The first ionisation energy of technetium (Tc) is 7.12 eV. What is the first ionisation energy of ruthenium (Ru)? It is 7.36 eV. Rhodium (Rh) has a first ionisation energy of 7.46 eV. Palladium (Pd)'s first ionisation energy is 8.34 eV. The element silver (Ag) has a first ionisation energy of 7.58 eV. In the gas phase, cadmium (Cd) has a first ionisation energy of 8.99 eV as a free atom. The first ionisation energy of the indium (In) atom is 5.79 eV. Tin (Sn)'s first ionisation energy is 7.34 eV. In the gas phase, antimony (Sb) has a first ionisation energy of 8.61 eV as a free atom. The measured first ionisation energy of tellurium (Te) is 9.01 eV.